Computed values

Compound & Symmetry & Theory & Atomic volume [Å³ per atom] & experiment \\
\hline
orthorhombic Li2Pt3S4 & Immm, no. 71 & r²SCAN+rVV10 & 17 & - \\
tetragonal PdPtIn4 & P4/mmm, no. 123 & r2SCAN & 22 & - \\
CrB-type NiB & - & WC & 8 & volume = 8.02 Å³/atom (diffraction) \\
orthorhombic ZrIBr2 & Amm2, no. 38 & HSEsol & 36 & - \\